Calculated properties

When Bi4Sb2Se9 (Cm) is calculated with PET-OMAD-S+D3(BJ) (machine-learned potential), the formation energy is -0.34 eV/atom.
Measurements on Cr2MgO4 (Fd-3m) find a formation enthalpy of -1784 kJ/mol (298.15 K, assessed experimental thermochemistry). We ran r²SCAN on Cr2MgO4 (Fd-3m) and found that its formation energy is -2.64 eV/atom.
We ran GAM on BiSnCu8Ba4As6 (I-42m) and found that its formation energy is -0.18 eV/atom.
When MoCr4Ga (F-43m) is calculated with r²SCAN, the formation energy is 0.22 eV/atom.
When Hg3Mn5S8 (P3m1) is calculated with AM05 (remark: not the ground state; doubtful: it includes the strain energy of another functional's geometry), the formation energy is -0.23 eV/atom.
We ran LDA on ordered Ga0.4Al0.6As (I-4m2) and found that its formation energy is -0.41 eV/atom.
We ran r2SCAN+rVV10 on C11H7AuIN (P-1) and found that its formation energy is 0.07 eV/atom.
We ran LDA on MnTlAgTe2 (F222) (remark: doubtful: it includes the strain energy of another functional's geometry) and found that its formation energy is 0.01 eV/atom.
When Pt2Co (I4/mmm) is calculated with WC (remark: doubtful: it includes the strain energy of another functional's geometry), the formation energy is -0.09 eV/atom.
When Ba2Pt4InGe3 (P-4m2) is calculated with r²SCAN, the formation energy is -0.79 eV/atom.
When Ta2NbAsO10 (Cm) is calculated with PBEsol, the formation energy is -2.40 eV/atom.
When Y6NiSb2 (P-62m) is calculated with r2SCAN+rVV10, the formation energy is -0.75 eV/atom.